CaInSn4 (Cmmm) was studied in r2SCAN, where its Fermi-level DOS projected onto Ca 3d orbitals (per eV per Ca atom) equals 0.32, its Fermi-level DOS projected onto In 5s orbitals (per eV per In atom) equals 0.12, its Fermi-level DOS projected onto In 5p orbitals (per eV per In atom) equals 0.33, its Fermi-level DOS projected onto Sn 5s orbitals (per eV per Sn atom) equals 0.071 and its Fermi-level DOS projected onto Sn 5p orbitals (per eV per Sn atom) equals 0.42.
TiMo(PO4)3 (R3c) (gap: HSE06, wavelength: 633, pitch: 285, height: 316) was studied in an index that was given by hand (remark: with an index that was given by hand), where its metalens zone efficiency at 633 nm equals 21.2 %, its index of refraction of the film at 633 nm equals 1.92 and its extinction coefficient k of the film at 633 nm equals 0.00.
CaNbNO2 (I4cm) was studied in HISS, where its computed E_gap equals 3.59 eV. As measured, CaNbNO2 (Pnma) has an optical gap of 1.9 eV (powder, diffuse reflectance onset).
In3GaAs3Sb (Pmm2) was studied in r2SCAN, where its a equals 4.314 Å, its b-axis length equals 8.667 Å, its lattice parameter c equals 6.097 Å, its ρ_calc equals 5.541 g/cm^3 and its average nearest-neighbour interatomic distance equals 2.590 Å.
Within r2SCAN, LiAcPt2Ge2 (P-3m1) is found to have a lightness in the CIE L*a*b* color space of 77, a CIE 1976 a* coordinate of 1, a b* (CIELAB color) of 15 and a C* (CIELAB color) of 15.
Within r2SCAN, BaSrPdO4 (I4mm) is found to have a λ_dip (reflectance) of 540 nm and a reflectance at the dip of 13 %.
Li4AgGe (Cmcm) was studied in r2SCAN, where its ε″ (interband, 0.5 eV) equals 31, its ε″ (interband, 0.75 eV) equals 19, its ε″ (interband, 1 eV) equals 25, its ε″ (interband, 1.25 eV) equals 24, its ε″ (interband, 1.5 eV) equals 21 and its ε″ (interband, 2 eV) equals 15.
Within r²SCAN+rVV10 with HSE06 band edges, a S vacancy defect in BiSnBS4 (P2_1) (2a site at (0.1, 0.48, 0.92)) (remark: further charges may be stable) is found to have a ZPL position for electron capture by a center of charge +1 of 1.24 eV, an E_rel (e⁻ capture at q = +1) of 0.57 eV, a ⟨ħω⟩ (e⁻ capture, initial q = +1) of 17 meV, a S (Huang–Rhys, lower bound) for e⁻ capture at q = +1 of 32.7, a classical CC-diagram barrier to nonradiative electron trapping by a defect of charge +1 of 0.20 eV and a luminescence peak if a centre of charge +1 captures an electron radiatively of 0.67 eV.
Within PBEsol, In3GaP3Sb (R3m) (+3% axial strain in the [1-100] direction) is found to have a lowest optical phonon frequency at Γ (imaginary shown as negative) of 36.90 1/cm.
O-site C in Mg2Pt3O8 (C2/m) (4i site, fractional coordinates 0.1, 0, 0.36, in equilibrium with the competing phases the host would decompose into) was studied in r²SCAN with HSE06 band edges (remark: further charges may be stable), where its defect formation enthalpy with the Fermi energy at midgap equals 7.46 eV.
Within SG4, the (110) surface of Ta3NbMo2 (P4/mmm) (6.8 Å film) (remark: doubtful: it includes the strain energy of another functional's geometry) is found to have a surface energy γ of 2.94 J/m².
Within r²SCAN shifted to the HSE06 gap, Ca2MgPuO6 (P21/c) is found to have a computed absorption onset relative to the band gap of 0.14 eV, a direct optical absorption onset E_onset at 10 μm⁻¹ of 4.24 eV, an α_dir(589 nm) of 0.00 per μm and a limiting efficiency of a 0.5-micrometre-thick solar cell based on the direct absorption spectrum of 5.8 %.
A randomly substituted solid solution of Sn0.167Mg2.833N2 (Ia-3) was studied in r2SCAN (remark: The cell didn't keep the structure that is given, since the atoms of one kind of site moved 0.27 Å together, so its values are those of a distorted form), where its mixing energy per atom (ΔE_mix) equals 35.0 meV/atom, its interaction parameter of mixing Ω_mix equals 1.113 eV per shared site, its ρ_calc equals 3.08 g/cm^3 and its unit-cell volume increase over the Vegard value equals 0.1 %.
In3Al2Sb5 (R3m) was studied in HSE06, where its computed E_gap equals 0.91 eV.
SrUCl6 (R-3) was studied in r²SCAN+U, where its average Bader charge of Sr equals 1.66 e, its average Bader charge of U equals 2.46 e and its average Bader charge of Cl equals -0.69 e.
amorphous Cu55Ta45 was studied in r2SCAN (remark: a learned potential made the glass), where its volumetric mass density equals 13.106 g/cm^3, its ⟨CN⟩ equals 12.333, its avg. bond length equals 2.752 Å and its formation energy equals 0.168 eV atom⁻¹.
Within derived from G0W0@HSE06, Rb2LiNbSe4 (Fddd) is found to have a G₀W₀ quasiparticle gap opening relative to HSE06 of 0.92 eV.
CdInAsS (R3m) was studied in r²SCAN + spin-orbit coupling (remark: The undoped crystal's own electrons and holes change the coefficient by 10 μV/K or more up to 10¹⁸ per cm³ at 600 K and up to 10¹⁹ at 900 K, and the second set's often at heavier doping and lower temperature too. Those values, of which some even have their sign reversed, hang on the gap, and on giving electrons and holes the same relaxation time. r2SCAN usually makes a gap too narrow. HSE06 gives these bands a gap of 0.80 eV), where its intrinsic Seebeck coefficient at room temperature equals -447 μV K⁻¹, its intrinsic Seebeck coefficient at 600 K equals -276 μV K⁻¹ and its intrinsic Seebeck coefficient at 900 K equals -194 μV K⁻¹.
Pr2O2(CN2) (P-3m1) (T = 300 K) was studied in r2SCAN, where its a-axis κ_ph within one 100 nm crystallite equals 7.7 W/(m·K), its lattice contribution to the thermal conductivity along b within one grain of size 100 nm equals 7.7 W/(m·K) and its c-axis lattice thermal conductivity of a single 100 nm grain equals 3.5 W/(m·K).
Ba2SrTi2O7 (I4/mmm) was studied in r2SCAN, where its m_e* in the ab plane equals 0.47 m_0.
Fe5Zn2Ga (I4/mmm) was studied in r²SCAN + spin-orbit coupling, where its spin magnetization equals 1.50 T.
chalcopyrite ZnSiAs2 was studied in PBEsol (remark: doubtful), where its direction-averaged optical dielectric constant equals 12.95 and its mean long-wavelength refractive index equals 3.599. Experiment gives ZnSiAs2 (I-42d) an electronic permittivity of 10.308 (in the basal plane) and a refractive index of 3.19 (chalcopyrite, at 10600 nm).
Free carriers (electrons) in alpha-FeP4 was studied in r²SCAN + spin-orbit coupling (remark: The undoped crystal's own electrons and holes change the coefficient by 10 μV/K or more up to 10¹⁸ per cm³ at 900 K, and the second set's often at heavier doping and lower temperature too. Those values hang on the gap, and on giving electrons and holes the same relaxation time. r2SCAN usually makes a gap too narrow), where its thermopower S with 1e+18 carriers/cm³ at 600 K equals -682 μV K⁻¹, its thermopower S with 1e+19 carriers/cm³ at 600 K equals -485 μV K⁻¹, its thermopower S with 1e+20 carriers/cm³ at 600 K equals -294 μV K⁻¹ and its thermopower S with 1e+21 carriers/cm³ at 600 K equals -137 μV K⁻¹.
Within r²SCAN+rVV10 with HSE06 band edges, Cu2WS4 on BiClTe (remark: this method failed a lab check: barrier for holes) is found to have a valence band offset ΔE_v (positive if lower in Cu2WS4) of 0.371 eV.
Mg6Sb5 (R-3c) was studied in r²SCAN+rVV10, where its Sb 5s PDOS per atom integrated over occupied states equals 1.8, its occupied Sb 5s band centre relative to E_F equals -8.68 eV, its Sb 5p PDOS per atom integrated over occupied states equals 4.5 and its occupied Sb 5p band centre relative to E_F equals -1.76 eV.
Within r2SCAN, ScZn4Al (C2/m) (remark: metallic, and in good metals electrons carry most of the heat) is found to have a K/G of 2.65, a longitudinal sound velocity of 4.78 km/s, a transverse speed of sound of 2.39 km/s, an average sound speed v_avg of 2.68 km/s, a Θ_D of 318 K and a minimum lattice thermal conductivity of 0.84 W/(m·K).
Within r2SCAN, Au8Al2Sn (C2/m) is found to have a Fermi-level density of states g(E_F) in the presence of SOC of 0.25 per eV per atom.
InGa2B2As5 (R3m) (at p = 3 GPa) was studied in PET-OMat-S (machine-learned potential) (remark: without LO-TO splitting), where its highest phonon wavenumber at q = 0 (without LO–TO splitting) equals 631 1/cm.
La2NiRh4P3 (P-4m2) was studied in r2SCAN, where its plasma frequency ω_p equals 2.52 eV, its square root of the mean-square Fermi velocity equals 2.53 ×10⁵ m/s, its resistivity–mean free path product (ρλ) equals 22.4 ×10⁻¹⁶ Ω m², its minimum plasma frequency equals 1.82 eV, its maximum plasma frequency equals 2.81 eV and its best-axis ρλ equals 18.7 ×10⁻¹⁶ Ω m².
Mn23C6 (Fm-3m) was studied in r²SCAN+DMFT at 600 K with a fixed double counting, paramagnetic, where its gap in the paramagnetic DMFT spectral function equals 0.0 eV, its largest DMFT instantaneous local moment m_inst along the spin quantisation axis equals 2.80 μB and its maximum persistent local magnetic moment along one axis in the paramagnetic state (DMFT) equals 2.17 μB.
Within PBE0, hexagonal CsVCl3 (P63/mmc) (remark: not the ground state) is found to have a highest spin magnetic moment among all atomic sites of 2.642 μB. In experiments on it, the ordered moment is 1.97 μB (for V, extrapolated to 0 K, by neutron scattering).
Within HSE06, TlPbIn2Br6 (R3) is found to have a maximum absolute site-projected moment within In spheres of 0.30 μB.